Computed values

tetragonal MoO₂ (001)/Ti₂Se (100) junction / r2SCAN+rVV10 / ideal work of separation 3.58 J/m^2 / shortest distance across the interface 1.93 Å / ΔΦ (film relative to the substrate) 0.87 eV
Nb₂Co₅ZnB₂ (space group P4/mbm, tetragonal) / r2SCAN / average Bader charge of Nb 1.21 e / average Bader charge of Co -0.27 e / average Bader charge of Zn 0.07 e / average Bader charge of B -0.57 e
Y2Pt4ZnGe3 (space group P-4m2) / r2SCAN (remark: elastically unstable) / mass per unit volume 11.3 g/cm3
Sc₂Ni₄AlGe₃ (space group P4̄m2, tetragonal) / r2SCAN / density of electronic states at ε_F 0.53 per eV per atom
Y₅Fe (space group C2/m, monoclinic) / r2SCAN / (ρλ)_max (worst transport axis) 58.0 ×10⁻¹⁶ Ω m²
ZnInBi (space group F4̄3m, cubic) / r2SCAN+rVV10 / 400–700 nm absorption cross section per volume of a sphere in water in the small-particle limit 13 μm²/μm³ / 700–1350 nm absorption cross section per volume of a sphere in water in the small-particle limit 2.0 μm²/μm³
CaPb4Se5 (space group I4/mmm) / r2SCAN / r2SCAN-calculated gap in the absence of spin-orbit effects 0.96 eV
Ni₂PtGa (space group P4/mmm, tetragonal) / r2SCAN / average Bader charge of Ni 0.09 e / average Bader charge of Pt -0.89 e / average Bader charge of Ga 0.71 e
Y12Rh6In (space group Im-3) / r2SCAN / partial DOS of Y 4d states at E_F per eV and Y atom 0.60 / partial DOS of Rh 4d states at E_F per eV and Rh atom 0.37 / partial DOS of In 5s states at E_F per eV and In atom 0.013 / partial DOS of In 5p states at E_F per eV and In atom 1.10
K2NaRhI4Br2 (space group C2/m) / r2SCAN / min. optical phonon freq. at Γ (imag. as negative) -30.82 cm-1 / mean clamped-ion dielectric constant 3.634 / polarization-averaged long-wavelength refractive index 1.906
CuCdPtO₄ (space group Imma, orthorhombic) / r2SCAN shifted to the HSE06 gap / direct absorption edge (α = 1 μm⁻¹) 2.90 eV / calculated absorption onset relative to the band gap 0.12 eV / direct absorption edge (α = 10 μm⁻¹) 3.07 eV / direct absorption coefficient at 589 nm 0.00 per μm / theoretical maximum power conversion efficiency of a 0.5 μm thick solar cell from direct absorption 5.6 %
Ba3HfTiSnO9 (space group P3m1) / r2SCAN / average volume per atom 14 Å³/atom
Sc₄O (space group Pm3̄m, cubic) / r2SCAN / average Bader volume per Sc atom 20.5 Å3 / average Bader volume per O atom 13.3 Å3
Ba₃CaZn₂ (space group P4/mmm, tetragonal) / r2SCAN / V_zz(Ca) 0.44 ×10²¹ V/m² / Ca-site field-gradient asymmetry parameter 0.00 / size of the Ca NMR quadrupolar coupling C_Q 0.436 MHz / highest nuclear quadrupole resonance frequency of calcium 0.093 MHz / V_zz(Zn) 0.53 ×10²¹ V/m² / Zn-site field-gradient asymmetry parameter 0.00
BaCuScTe₃ (space group P2₁/m, monoclinic) / r2SCAN+rVV10 / modulus of rigidity 23.1 GPa / Young's modulus 58.5 GPa / Poisson ratio (ν) 0.27 / mass per unit volume 5.76 g/cm3 / bulk modulus (K) 41.0 GPa / universal elastic anisotropy (A_U) 0.81
Mg₆InSn₅ (space group Immm, orthorhombic) / r2SCAN / formation energy -0.1 eV per atom
Rb₂BiWO₄(PO₄) (space group Ibca, orthorhombic) / r2SCAN / electron effective mass m_e* along the a direction 1.4 mₑ / m_e* along b 2.0 mₑ / electron effective mass along [001] 47 mₑ
Cu₂Al (space group Cmmm, orthorhombic) / HSE06 (remark: doubtful: it relaxed to a cell whose proportions differ from the given one's by over 8%) / N(E) within ~0.2 eV of E_F 0.160 states/eV per atom
Pt₂TiAl(101̄2) (space group P6₃/mmc, hexagonal) / the study of adsorption in HSE06 (starting from r2SCAN's structures) / HSE06-calculated chlorine adsorption energy ΔE_Cl -2.17 eV
Ti₅AgZn₄ (space group P4/mmm, tetragonal) / r2SCAN / average Bader volume per Ti atom 12.3 Å3 / average Bader volume per Ag atom 21.1 Å3 / average Bader volume per Zn atom 18.6 Å3
BaCu2Si2O7 (space group Pnma) / r2SCAN / modulus of rigidity 43.2 GPa / Young's modulus 112 GPa / Poisson ratio (ν) 0.30 / mass per unit volume 4.60 g/cm3 / bulk modulus (K) 90.2 GPa / universal elastic anisotropy (A_U) 0.96
Ni₈P (space group I4/mmm, tetragonal) / r2SCAN / 3d-projected electron count per Ni site in the occupied bands 8.8 / barycentre of the filled part of the Ni 3d band referenced to the Fermi energy -2.25 eV / 3p-projected electron count per P site in the occupied bands 3.8 / barycentre of the filled part of the P 3p band referenced to the Fermi energy -6.04 eV
V2CuZn (space group Pmma) / r2SCAN / calculated bandgap energy 0.0 eV
Li₂CdSiS₄ (space group I4̄, tetragonal) / HSE06 / calculated bandgap energy 4.3 eV [measured: Li2CdSiS4 (Pmn21): band gap = 3.76 eV]